r²SCAN predicts that YGaF6 (space group R-3) (on the lattice of InGaF6) (remark: without LO-TO splitting) has an ω_max(Γ) of 617 1/cm. r²SCAN predicts that cubic NbNi2Zn (space group Fm-3m, No. 225) has a R at λ = 450 nm of 51 %, a R at λ = 550 nm of 53 %, a R at λ = 633 nm of 56 % and a R at λ = 650 nm of 55 %. r²SCAN gives monoclinic Ti8AlSb2 (space group C2/m, No. 12) an average Ti Bader charge of 0.54 e, an average Al Bader charge of -1.11 e and an average Sb Bader charge of -1.62 e. HSE predicts that orthorhombic LiMnF4·H2O (space group Pnma, No. 62) has a calculated E_gap of 3.7 eV. HSE06+D3 gives triclinic CH3N3O2S (space group P-1, No. 2) (+3% uniaxial strain along [001]) a cell volume per atom of 12 Å³ per atom. In the lab, unstrained CH3N3O2S (P-1) shows a volume of 11.45 Å³/atom (120 K, diffraction). r²SCAN predicts that rhombohedral BeCdZn2S4 (space group R3m, No. 160) (-3% biaxial strain in the (0001) plane) has a frequency of the lowest Γ-point optical mode (negative values denote imaginary frequencies) of 39.01 1/cm, an average ε∞ of 5.471 and a n∞ (orientational average) of 2.339. r²SCAN predicts that tetragonal Hf5Mn4Ni (space group P4/mmm, No. 123) has a net spin moment of 0.0 μB per atom. r²SCAN gives tetragonal Zr2TiNi (space group P4mm, No. 99) a ρλ figure of merit along the worst transport axis of 15.8 ×10⁻¹⁶ Ω m².